Computed values

Formula; Symmetry; Case; Functional; Remark; Result; experiment
Mg2HgZnS4; I-42m; -; GW (G0W0@r2SCAN); -; "calculated E_g (direct) 3.30 eV; spectral weight of the quasiparticle peak at the VBM 0.77; Z factor at the conduction band edge 0.80; calculated band gap in the presence of spin-orbit coupling 3.28 eV; calculated smallest direct gap including spin–orbit coupling (SOC) 3.28 eV"; -
C4H4N4O2; Pccn; -; HSE06; -; calculated bandgap 3.29 eV; -
Mg3BN3; P4/mmm; N self-interstitial (N_i); r2SCAN with HSE06 band edges; -; "no. of unpaired e⁻ (charge -2) 1; no. of unpaired e⁻ (charge -3) 0.00"; -
Na4Lu(CO3)3F; Cc; -; r²SCAN; -; "effective mass of electrons normal to the (100) plane 0.69 mₑ; b-axis electron effective mass 0.75 mₑ; electron effective mass along c 0.77 mₑ"; -
Ba2YBiO6; C2/m; -; r²SCAN; -; V/N 15.9 Å^3/atom; Ba2YBiO6 (Fm-3m): volume 15.73 Å³/atom (diffraction)
Ru2GeP; P21/c; (011) surface; r²SCAN; -; surface formation energy 1.67 J/m²; -
YHfCu2Ga2; P-6m2; -; r²SCAN; -; "electric field gradient V_zz at Cu 2.81 ×10²¹ V/m²; EFG asymmetry (Cu) 0.00; Cu quadrupolar coupling magnitude 15.0 MHz; highest-frequency Cu NQR line 7.48 MHz; electric field gradient V_zz at Ga 9.91 ×10²¹ V/m²; EFG asymmetry (Ga) 0.00"; -
Re(10-10) (P6_3/mmc) covered by Nb2Se(001) (C2/m); -; -; r2SCAN+rVV10; -; "ideal work of separation (W_sep) 2.59 J/m²; minimum interfacial distance 2.56 Å; interfacial contact potential -1.13 eV"; -
Ca2Mn3O8; C2/m; -; r2SCAN+U; -; "C44 86.1 GPa; C55 76.3 GPa; C66 34.1 GPa; C15 0.7 GPa; C25 1.4 GPa; C35 -16.3 GPa"; -
Zr3TaSi2; Fmm2; -; r²SCAN; -; "CIE L* 77; CIE 1976 a* coordinate 3; b* 2; C* 4"; -
Hf6CrRu5; Immm; -; r²SCAN; -; "Cr spin moment magnitude (with SOC) 2.15 Bohr magnetons; total spin magnetic moment with spin-orbit coupling 1.70 μB per formula unit"; -
Ca5Pd2Ag; I4/mcm; -; r²SCAN; -; "C_abs/V of a small sphere in water (400–700 nm) 41 μm²/μm³; C_abs/V of a small sphere in water (700–1350 nm) 6.3 μm²/μm³"; -
Ti2CuGa; P4/mmm; -; r²SCAN; -; "unscreened plasma frequency 4.34 eV; square root of the mean-square Fermi velocity 4.15 ×10⁵ m/s; electrical resistivity times electron MFP 11.9 ×10⁻¹⁶ Ω m²; plasma frequency along the direction where it is lowest 3.12 eV; Drude plasma energy (maximum over directions) 4.84 eV; resistivity × MFP along the best axis 9.64 ×10⁻¹⁶ Ω m²"; -
Sr2ZnMoO6; I4/m; electrons; r2SCAN with spin–orbit coupling; -; "Seebeck coefficient at 300 K and a carrier concentration of 1e+18 cm⁻³ -660 uV/K; Seebeck coefficient at 300 K and a carrier concentration of 1e+19 cm⁻³ -463 uV/K; Seebeck coefficient at 300 K and a carrier concentration of 1e+20 cm⁻³ -270 uV/K; Seebeck coefficient at 300 K and a carrier concentration of 1e+21 cm⁻³ -112 uV/K"; -
NaLiThS3; P2_1/m; -; r²SCAN; -; "nearest-neighbour Li–S distance 2.52 Å; nearest-neighbour Th–S distance 2.66 Å; nearest-neighbour Na–S distance 2.84 Å"; -
bronze-phase TiO2; -; F-on-O substitution (F_O), site 4i at 0.13 0 0.5; r2SCAN with HSE06 band edges; further charges may be stable; "no. of unpaired e⁻ (charge +1) 0.00; no. of unpaired e⁻ (charge 0) 1"; -
Co3RhNi4Cu6; Pm; -; PET-OMat-S (machine-learned potential); -; V/N 11.5 Å^3/atom; -
InSbO3; R3m; at 6 GPa; r²SCAN; -; "minimum optical phonon frequency ω_min at the Γ point (imaginary modes negative) 156.2 cm^-1; mean electronic dielectric constant ε_∞ 4.240; directionally averaged long-wavelength refractive index 2.059; optical anisotropy Δn (n_e − n_o) -0.085"; -
Y2PdSn6; Cmmm; -; r²SCAN; metallic, and in good metals electrons carry most of the heat; "bulk-to-shear modulus ratio 1.75; speed of longitudinal sound waves 4.05 km s⁻¹; transverse wave speed c_T 2.31 km s⁻¹; mean acoustic wave velocity 2.56 km s⁻¹; Debye temperature 261 K; minimum lattice thermal conductivity 0.56 W/(m·K)"; -
Ba2Pb2P2O; I4/mmm; -; GAM; -; "C44 18.85 GPa; Poisson's ratio (Hill) 0.262; longitudinal sound velocity v_l (polycrystalline) 3.437 km s⁻¹; shear sound speed (polycrystalline) 1.952 km s⁻¹; Θ_D (elastic) 208.5 K"; -
MnSc2TeO8; Cmmm; at 300 K; r2SCAN+U; -; "phonon frequency below which 50% of the heat is carried 99 cm^-1; phonon frequency below which 90% of the heat is carried 265 cm^-1"; -
(01-11)-oriented Sc2IrO6 surface; P321; -; r²SCAN; -; surface formation energy 1.20 J/m²; -
RbK2TlI4; P2/m; -; HSE06; -; calculated bandgap 4.26 eV; -
HfZrGe2O8; P-42m; -; GGA-PBEsol; without LO-TO splitting; top zone-centre optical mode 813 cm^-1; -